Calculations on Ba4NiP2 (space group I-42d) with r2SCAN meta-GGA yield a calculated band gap of 0.6 eV.

With r2SCAN meta-GGA, we obtain for a-Fe-Co-Ta-Zr (15 at.% Co, 10 at.% Ta and 6 at.% Zr, balance Fe) (remark: a learned potential made the glass) a density of 9.055 g/cm³ and a formation energy of 0.074 eV/atom.

With r2SCAN+rVV10, we obtain for amorphous Si85Mg15 oxide (remark: a learned potential made the glass) a Cahill-Pohl minimum thermal conductivity at 300 K of 1.0 W/(m K), a Cahill-Pohl minimum thermal conductivity at high temperature of 1.2 W/(m K), a longitudinal speed of sound of 5.87 km/s and a transverse speed of sound of 3.47 km/s.

Calculations on RbInSe (space group Cmcm) (uniaxial [010] strain of -1%) with MACE-MPA-0 (machine-learned potential) yield a lowest optical phonon at the zone centre (negative if imaginary) of 32.20 cm⁻¹.

With DFT (PBEsol), we obtain for PtAg5 (10-10) (space group P-62m) (8.5 Å thin film) a surface energy of 1.2 J/m².

With RPBE, we obtain for BaCuB2O5 (space group C2) (remark: of the electrons alone, at long wavelengths) a refractive index of 1.96 and a birefringence of 0.547.

Calculations on Heusler TiFe2Ga with r2SCAN meta-GGA (remark: doubtful) yield a calculated band gap of 0.0 eV.

With r2SCAN+rVV10, we obtain for AsSe2 (space group C2) a mean Bader basin volume (As) of 21.8 Å³ and a mean Bader basin volume (Se) of 28.8 Å³.

Calculations on Rb4ScU3S8 (space group R-3m) with r2SCAN+rVV10 yield a formation energy of -1.8 eV per atom.

Calculations on Hf2NiIr (space group P21/m) with r2SCAN meta-GGA yield a resistivity times mean free path along worst axis of 19.1 ×10⁻¹⁶ Ω m².

With r2SCAN meta-GGA, we obtain for C11H16ClNO3 (space group P-1) a r2SCAN gap without the coupling of 2.26 eV.

Calculations on Ta2S (space group P4/nmm) with optB86b-vdW yield a density of 12.95 g/cm³, an energy above competing phases of 40 meV/atom and a states at Fermi level of 0.65 per eV per atom.

Calculations on Fe9CoPt2 (space group C2/m) (biaxial ε_∥ = +4.5%, (001) plane) with WC yield a density of states within about 0.4 eV of the Fermi level of 0.774 states/eV per atom, a spin polarisation near the Fermi level of -57.10 % and a largest spin moment on one atom of 2.821 μB.

With r2SCAN meta-GGA, we obtain for Ta4Nb5Rh2 (space group C2/m) a volume of 17 Å³ per atom.

With r2SCAN meta-GGA, we obtain for Ru2Nb2C3 (space group C2/m) (biaxial ε_∥ = -1%, (010) plane) a volume of 12 Å³ per atom.

Calculations on Mo2NiGa (space group F-43m) (in the Fe2NiGa lattice) with HSEsol yield a lowest optical phonon at the zone centre (negative if imaginary) of 253.2 cm⁻¹.

Calculations on a Fe atom occupying a Pt lattice site (Fe_{Pt}) (next to 3 Ca, 3 In, 1 La and 4 Pt) in CaLaPt4In2 (space group P-6m2) (1/16 substitution) with HSE12s (remark: doubtful) yield a net spin moment of the cell of 3.553 μB.

With r2SCAN shifted to the HSE06 gap, we obtain for Na2Mg2FeH8 (space group Pbam) a refractive index at long wavelengths of 1.81, an electronic permittivity of 3.26, a refractive index at 589 nm of 1.84, a birefringence at long wavelengths of 0.084, a birefringence at 589 nm of 0.092 and a Abbe number of 31.

Calculations on Sr2YMoO6 (space group P21/c) with r2SCAN+U yield a magnetisation of 0.084 T.

Calculations on CaCoF4 (space group I41/a) with r2SCAN+U (remark: elastically unstable) yield a density of 3.87 g/cm³.

Calculations on wurtzite ZnSe with r2SCAN meta-GGA yield a volume of 23 Å³ per atom. When it is measured, the volume is 22.39 Å³/atom (diffraction).

With r2SCAN meta-GGA, we obtain for LaY5In6 (space group Immm) a states at the Fermi level of 0.47 per eV per atom.

Calculations on a Mg atom occupying a Ga lattice site (Mg_{Ga}) in CuAu-type InGaAs2 (in the growth limit that most favours this defect) with r2SCAN+rVV10 with HSE06 band edges yield a formation energy with Fermi level at valence band top (charge 0) of 0.66 eV and a formation energy with Fermi level at valence band top (charge -1) of 0.68 eV.

With r2SCAN meta-GGA, we obtain for VPd3Pt3 (space group P63/m) a net magnetic moment of 0.0 μB per atom.

Calculations on MnNi6Ge (space group P4/mmm) with r2SCAN meta-GGA yield a states at the Fermi level of 0.55 per eV per atom.

Calculations on Dy3NS3 (space group Pnma) with r2SCAN meta-GGA (remark: 4f levels left out) yield an energy above hull of 6 meV/atom and a density of 6.79 g/cm³.

With r2SCAN+rVV10, we obtain for LaYSe3 (space group Pnma) a hole mass (along a) of 0.65 m_e, a hole mass (along b) of 0.87 m_e and a hole mass (along c) of 1.2 m_e.

With vdW-DF2, we obtain for SrRhGe3 (space group I4mm) (pressure: 5 GPa) a volume of 21 Å³ per atom.

Calculations on MnF3 (11-1) (space group C2/c) (F termination above 2 F, from the bulk band edges) with r2SCAN+U yield a surface electron affinity of 7.6 eV.

With HISS, we obtain for Ba2Cu4Sn3Bi (space group P-4m2) a density of states within about 0.2 eV of the Fermi level of 0.379 states/eV per atom.

With r2SCAN+rVV10 with HSE06 band edges, we obtain for Fm-3m barium fluoride (110) with a R-3m cadmium cyanamide (01-12) overlayer a valence offset (film less substrate) of 3.42 eV and a conduction offset (film less substrate) of -1.82 eV.

With r2SCAN meta-GGA, we obtain for HfMoMn (space group Imma) a volume of 16 Å³ per atom.